Computed values

Compound, Space group, System, Method, Remark, Result, measured
Pr2Ni7P4, Pmn21, -, DFT-r2SCAN, -, volume 14.1 Å³/atom, volume 13.99 Å³/atom (diffraction)
CoMnO4, Pmc21, -, r²SCAN+U+rVV10, -, "rms displacement at 298 K (Co, a) 0.053 Å; rms displacement at 298 K (Co, b) 0.055 Å; rms displacement at 298 K (Co, c) 0.090 Å; rms displacement at 298 K (Mn, a) 0.055 Å; rms displacement at 298 K (Mn, b) 0.056 Å; rms displacement at 298 K (Mn, c) 0.093 Å", -
Ba3OS2, P-3m1, -, DFT-r2SCAN, -, lowest optical phonon at the zone centre (negative if imaginary) 54.14 cm⁻¹, -
Al3As4In, P-43m, at p = 6 GPa, r²SCAN0, -, computed smallest direct gap 2.964 eV, -
CaGa2Se2S2, Cccm, electrons, r²SCAN+SOC, -, highest power factor over relaxation time (300 K) 7.9 ×10¹⁰ W/(m K² s); highest power factor over relaxation time (600 K) 21 ×10¹⁰ W/(m K² s); highest power factor over relaxation time (900 K) 32 ×10¹⁰ W/(m K² s), -
O13Pb4Sb3Tl, R3m, -, DFT-r2SCAN, -, energy above hull 0.0 meV/atom; cohesive energy 4.19 eV/atom; density 8.73 g/cm³; formation energy with spin-orbit coupling -1.360 eV/atom, -
Co5Ga2Mn(112) surface, P4/mmm, -, DFT-r2SCAN, -, work function 4.63 eV, -
Ca2Cu3Ge4Ni, P-4m2, -, DFT-r2SCAN, -, interband ε2 (3 eV) 8.3; interband ε2 (5 eV) 8.8, -
Au2CaGa2, I4/mmm, -, DFT-r2SCAN, -, states at the Fermi level 0.44 per eV per atom, -
Co2Fe5, C2/m, -, DFT-r2SCAN, "metallic, and in good metals electrons carry most of the heat", bulk over shear modulus 1.94; longitudinal sound speed 6.28 km/s; transverse sound speed 3.47 km/s; mean sound speed 3.87 km/s; Debye temperature 510 K; minimum lattice thermal conductivity 1.4 W/(m K), -
Al3Au2Hf3Rh, P-62m, -, DFT-r2SCAN, -, states at Fermi level with spin-orbit coupling 0.41 per eV per atom, -
BeP4SiSnZn, I-4, -, PET-MAD-S 1.6 (machine-learned potential), -, lowest optical phonon at the zone centre (negative if imaginary) 116.0 cm⁻¹, -